Formula; Space group; System; Theory; Remark; Result; measured
Ta2AsP; Cm; -; HSE06 hybrid DFT; -; calculated band gap 0.0 eV; -
ZnO; R3m; -; r²SCAN shifted to the HSE06 gap; -; "calculated E_onset − Eg 0.01 eV; energy at which direct absorption first reaches 10 per micrometre 3.11 eV; direct contribution to the absorption coefficient at 589 nm 0.00 per μm; ideal solar cell efficiency for a 0.5 μm thick absorber with direct absorption only 12.9 %"; -
AlSc₃; Immm, orthorhombic; -; r2SCAN meta-GGA; -; average interband ε₂ between 800 and 2500 nm 30; -
cubic BiK₃; -; -; r²SCAN+rVV10 shifted to the HSE06 gap; -; "direct contribution to the absorption coefficient at 589 nm 17 per μm; ideal solar cell efficiency for a 0.5 μm thick absorber with direct absorption only 24.3 %"; -
Sn₃Sr₅; I4/mcm, tetragonal; -; r2SCAN meta-GGA; without LO-TO splitting; ω_max(Γ) 166 1/cm; -
MnB₄; P2₁/c, monoclinic; -; r²SCAN0; -; bulk elastic modulus 287 GPa; bulk modulus = 254 GPa (monoclinic, Peierls-distorted, synchrotron powder X-ray diffraction in diamond anvil cell)
Rh₄Y₂Ge₃; Cmce, orthorhombic; -; r2SCAN meta-GGA; -; "ε′(633 nm) 3.8; imaginary part of the dielectric function at 633 nm 20"; -
AlCaLiN₂; P2₁/c, monoclinic; electron carriers; HSE06 with spin–orbit coupling; -; "thermopower at 600 K for a doping level of 1e+18 cm⁻³ -657 μV K⁻¹; thermopower at 600 K for a doping level of 1e+19 cm⁻³ -459 μV K⁻¹; thermopower at 600 K for a doping level of 1e+20 cm⁻³ -264 μV K⁻¹; thermopower at 600 K for a doping level of 1e+21 cm⁻³ -94 μV K⁻¹"; -